First-principles data

Task: estimate the r²SCAN result for Ta<sub>2</sub>MgO<sub>5</sub> [No. 13].
Answer: calculated direct gap E<sub>g</sub>^dir 0.60 eV

Q: What does HSE06 give for Ca2CrF8 [P-1]?
A: The calculated direct gap E<sub>g</sub>^dir is 3.16 eV.

Task: estimate the r2SCAN0 result for orthorhombic Cs2ZnSn3Se8 [P2_12_12_1, no. 19].
Answer: calculated direct gap E<sub>g</sub>^dir 3.18 eV
Experiment gives it a band gap of 2.12 eV (orthorhombic).

Q: What does HSE06 give for t-Se?
A: The calculated direct gap E<sub>g</sub>^dir is 1.76 eV.
Measurements on it find a smallest direct gap of 1.95 eV (at an unstated temperature).

Q: What does HSE06 give for MnLiP<sub>3</sub>O<sub>9</sub> [No. 19]?
A: The calculated direct gap E<sub>g</sub>^dir is 5.87 eV.

Task: estimate the HSE06 result for brunogeierite (Fe<sub>2</sub>GeO<sub>4</sub>).
Answer: calculated direct gap E<sub>g</sub>^dir 2.18 eV and ρ 5.53 g/cm³
Measurements on it find an optical gap of 2.3 eV (spinel, single crystal, approximate, optical absorption edge) and a density of 5.55 g/cm³ (spinel).

Task: estimate the HSE06 result for C<sub>12</sub>H<sub>8</sub>N<sub>2</sub>O<sub>6</sub>S [No. 31].
Answer: calculated direct gap E<sub>g</sub>^dir 3.94 eV and calculated energy gap including spin-orbit interaction 3.93 eV

Task: estimate the HSE06 result for CdSb2O6 [P321].
Answer: calculated direct gap E<sub>g</sub>^dir 3.01 eV and calculated energy gap including spin-orbit interaction 2.93 eV
As measured, CdSb2O6 (P-31m) has a band gap of 3.48 eV (powder, diffuse reflectance).